| Compound | Symmetry | Theory | Mean atomic volume [Å^3/atom] | measured |
|---|---|---|---|---|
| Cs2RbInCl6 | Pmmn, no. 59 | r2SCAN+rVV10 | 34.5 | - |
| K2Pb3(CO3)3F2 | P63/mmc, no. 194 | r2SCAN+rVV10 | 14.6 | volume 14.87 Å³/atom (293 K, diffraction) |